Crystal; Symmetry; System; Functional; Result; measured
GaAl3As4; P-43m; electrons; HSE06+SOC; "Seebeck coefficient at 300 K (doping 1e+18 per cm³) -268 μV/K; Seebeck coefficient at 300 K (doping 1e+19 per cm³) -118 μV/K; Seebeck coefficient at 300 K (doping 1e+20 per cm³) -91 μV/K; Seebeck coefficient at 300 K (doping 1e+21 per cm³) -32 μV/K"; -
ZrS2; R-3m; -; r2SCAN+rVV10; "shear modulus 21.4 GPa; Young's modulus 53.7 GPa; Poisson ratio 0.26; density 3.72 g/cm³; hydrostatic bulk modulus 28.2 GPa; universal anisotropy index 9.3"; "ZrS2 (C6 (CdI2 type), P-3m1): density 3.87 g/cm³ (298 K); ZrS2 (P-3m1): bulk modulus 32.7 GPa (powder, synchrotron XRD without pressure medium)"
cubic LuNiSb(110) with an orthorhombic NaMgF₃(001) overlayer; -; -; r2SCAN+rVV10; "work of separation 0.94 J/m²; shortest distance across 2.15 Å; interface dipole -0.98 eV"; -
Cs4KNaAt6; C2/m; -; hybrid DFT (HSE06); formation energy -1.7 eV/atom; -